Simulation summary

Within PBEsol, KYS2 (R-3m) (remark: without LO-TO splitting) is found to have an ω_max(Γ) of 269 cm^-1.
Within PBEsol, TaVC2 (P-6m2) (remark: without LO-TO splitting) is found to have an ω_max(Γ) of 797 cm^-1.
Within PBEsol, akimotoite (magnesium metasilicate) (remark: without LO-TO splitting) is found to have an ω_max(Γ) of 776 cm^-1. Measurements on it find a highest zone-centre phonon of 802 cm⁻¹ (powder, 293 K, Raman spectroscopy).
Ba3Cu2Sc2O5S2 (I4/mmm, no. 139) was studied in r2SCAN (remark: without LO-TO splitting), where its ω_max(Γ) equals 716 cm^-1.
Within r2SCAN, CsBO2 (Cmc21) (remark: without LO-TO splitting) is found to have an ω_max(Γ) of 1467 cm^-1.
Within MACE-MPA-0 (machine-learned potential), ZrSiC2 (R3m) (remark: without LO-TO splitting) is found to have an ω_max(Γ) of 657 cm^-1.
Within EAM (force field), β-cobalt aluminide (uniaxially strained by +1.5% along [110]) (remark: without LO-TO splitting) is found to have an ω_max(Γ) of 383 cm^-1.
HfTiN2 (P4/mmm) was studied in revPBE (remark: without LO-TO splitting), where its ω_max(Γ) equals 529 cm^-1.
Sc4C3 (R-3m, no. 166) was studied in PET-OMat-S+D3(BJ) (machine-learned potential) (remark: without LO-TO splitting), where its ω_max(Γ) equals 601 cm^-1.
BGaAs2 (P-4m2, no. 115) was studied in PET-OMAD-S (machine-learned potential) (remark: without LO-TO splitting), where its ω_max(Γ) equals 595 cm^-1.
platinum(II) sulfide (P4_2/mmc, no. 131) was studied in PET-OMAD-S (machine-learned potential) (remark: without LO-TO splitting), where its ω_max(Γ) equals 461 cm^-1.
Pd2LiBi (Fm-3m) was studied in PBE (remark: without LO-TO splitting), where its ω_max(Γ) equals 294 cm^-1.
CaCu5 (P6/mmm, no. 191) was studied in PET-OMAD-S (machine-learned potential) (remark: without LO-TO splitting), where its ω_max(Γ) equals 261 cm^-1.
bismuth oxyiodate (Pca2_1, no. 29) was studied in r2SCAN (remark: without LO-TO splitting), where its ω_max(Γ) equals 784 cm^-1.
Within PBE, cubic cesium lead fluoride ((001) biaxial strain, ε = -2%) (remark: doubtful; without LO-TO splitting) is found to have an ω_max(Γ) of 184 cm^-1.
Within PBE, NbIr3 (Pm-3m, no. 221) (remark: without LO-TO splitting) is found to have an ω_max(Γ) of 164 cm^-1.
magnesium germanium nitride (R3m, no. 160) was studied in LDA (remark: without LO-TO splitting), where its ω_max(Γ) equals 839 cm^-1.
thallium gallium telluride (I4/mcm, no. 140) was studied in r2SCAN+rVV10 (remark: without LO-TO splitting), where its ω_max(Γ) equals 227 cm^-1.
W7Co (Im-3m, no. 229) was studied in MACE-MPA-0 (machine-learned potential) (remark: without LO-TO splitting), where its ω_max(Γ) equals 184 cm^-1.
w-boron nitride (P6_3mc, no. 186) (at 8 gigapascals) was studied in PBEsol (remark: without LO-TO splitting), where its ω_max(Γ) equals 1131 cm^-1. When BN (hexagonal, AA' stacking, P63/mmc) at ambient pressure is measured, the highest zone-centre phonon is 1366 cm⁻¹ (Raman spectroscopy).
Within r2SCAN, Ag5Au3S4 (R-3m) (remark: without LO-TO splitting) is found to have an ω_max(Γ) of 367 cm^-1.
Ba2HfO4 (I4/mmm) was studied in r2SCAN (remark: without LO-TO splitting), where its ω_max(Γ) equals 544 cm^-1.
HgIn2S4 (Fd-3m) was studied in r2SCAN (remark: without LO-TO splitting), where its ω_max(Γ) equals 351 cm^-1.
cubic niobium carbide ((111) biaxial strain, ε = +0.8%) was studied in PBEsol (remark: without LO-TO splitting), where its ω_max(Γ) equals 531 cm^-1. In the lab, unstrained NbC (Fm-3m) shows a zone-centre TO phonon of 17 THz, or 567 cm⁻¹ (zone-centre optical mode, TO and LO not distinguished).